Computed values

HSE06 predicts that BeCdO2 [I-42d, #122] (12 GPa) has a calculated minimum vertical band gap of 3.238 eV.
r²SCAN gives AlAsO4 (aluminum arsenate) [F-43m, #216] (remark: doubtful: two programs disagree under PBEsol) a calculated minimum vertical band gap of 4.848 eV.
HSE06 gives rhombohedral aluminum carbide (ε = +3% along [11-20], all other strain components zero) a calculated minimum vertical band gap of 2.864 eV.
PBEsol+D3 gives CsS [Immm, #71] a calculated minimum vertical band gap of 1.910 eV.
HSE06 predicts that BaSrGe2O6 [Fm-3m, #225] has a calculated minimum vertical band gap of 1.516 eV.
GW (G0W0@PBE) predicts that Rb2LiAsF6 [Fm-3m] has a calculated minimum vertical band gap of 7.702 eV.
DD-r2SCANH gives NaLi3Te2 [P-4m2, #115] a calculated minimum vertical band gap of 4.045 eV.
TPSSh predicts that Mg2SiS4 [P-3m1, #164] has a calculated minimum vertical band gap of 3.245 eV and a median of the optical transition energies of 8.047 eV.
HSE06 predicts that the (101) surface of Ca3Al2O6 [I4/mmm] (3.6 Å film) has a calculated minimum vertical band gap of 4.573 eV.
HSE06 predicts that Hg3Pb2S2Te3 [Cm, #8] (keeping the Cd2Hg3S2Te3 lattice) has a calculated minimum vertical band gap of 0.939 eV.
rev-vdW-DF2 predicts that S (sulfur) [Cmcm, #63] has a calculated minimum vertical band gap of 1.034 eV.
WC predicts that Rb3RhH6 [Fm-3m, #225] (under uniaxial strain of -1.6% in the [110] direction) has a calculated minimum vertical band gap of 3.016 eV.
B1WC predicts that SiSe2 (silicon diselenide) [C2221, #20] has a calculated minimum vertical band gap of 2.947 eV.
HSE12 predicts that a freestanding sheet of LaFI2 (parallel bilayer, I-on-I stacking) has a calculated minimum vertical band gap of 4.086 eV.
r²SCAN predicts that Pb2ScBiO6 [Fm-3m, #225] has a calculated minimum vertical band gap of 2.480 eV.
MS2 gives AlBNAs [R3m, #160] (-2% (11-20) biaxial strain) a calculated minimum vertical band gap of 1.121 eV.
HSE06 predicts that Rb3SbSeTe3 [R3m, #160] has a calculated minimum vertical band gap of 1.686 eV and a direction-averaged hole mass mh (harmonic mean) of 1.096 m0.
HSEsol gives LuAgSe2 [P-421m, #113] a calculated minimum vertical band gap of 1.849 eV.
HSE06@PBE gives SnGe2SeTe2 [Cm] (+0.75% uniaxial strain along [010]) a calculated minimum vertical band gap of 0.732 eV.
HSE06 predicts that antifluorite dimagnesium carbide (+3% (001) biaxial strain) has a calculated minimum vertical band gap of 1.850 eV, a strain energy per atom of 20.88 meV per atom and an avg. in-plane stress (+ = tension) of 7.912 GPa.
HSE06 gives SiSn [Cm, #8] (3 GPa) (remark: doubtful) a calculated minimum vertical band gap of 0.474 eV.
MVS predicts that 4H-SnS2 [P63mc] has a calculated minimum vertical band gap of 2.407 eV. As measured, SnS2 (CdI2 type, P-3m1) has a smallest direct gap of 2.88 eV (single crystal, forbidden direct transitions, optical absorption).
r2SCAN+rVV10 gives Hf2TiSe6 [R-3, #148] (+3% biaxial (0001) strain at constant perpendicular cell length) a calculated minimum vertical band gap of 0.757 eV.
HSE06 predicts that the (110) facet of La3NPBi [P21/m, #11] (slab thickness = 7.7 Å) has a calculated minimum vertical band gap of 0.937 eV.
HSE06 predicts that Cu6TaVS8 [P-4m2, #115] has a calculated minimum vertical band gap of 2.397 eV.
DD-r2SCANH gives LuTaO4 [Cmc21] a calculated minimum vertical band gap of 6.023 eV.
M05 gives Na2TiTeO6 [R3, #146] (-2.4% (0001) biaxial strain) a calculated minimum vertical band gap of 5.723 eV.
HSE06 gives LaLuO3 (lanthanum lutetium oxide) [P2/c, #13] a calculated minimum vertical band gap of 5.431 eV. Measurements on LaLuO3 (Pnma) find an optical gap of 5.6 eV (at an unstated temperature, on a single crystal).
HSE12 gives Sr2HfSe4 [I4/mmm, #139] a calculated minimum vertical band gap of 1.488 eV.
evGW0@r2SCAN gives C10H6S2 [P-1, #2] (1 GPa) a calculated minimum vertical band gap of 4.485 eV.
r²SCAN predicts that Cu2ZnSnSe2Te2 [C2, #5] (under uniaxial strain of +1.5% in the [001] direction) (remark: doubtful: the gap is so narrow that the bands may be crossed or inverted) has a calculated minimum vertical band gap of 0.083 eV.
PBEsol+D3 predicts that the (100) facet of MgZnO2 [Pna21, #33] (slab thickness = 11.3 Å) has a calculated minimum vertical band gap of 2.039 eV. Experiment gives MgZnO2 (alloy, P63mc) a band gap of 4.5 eV (film).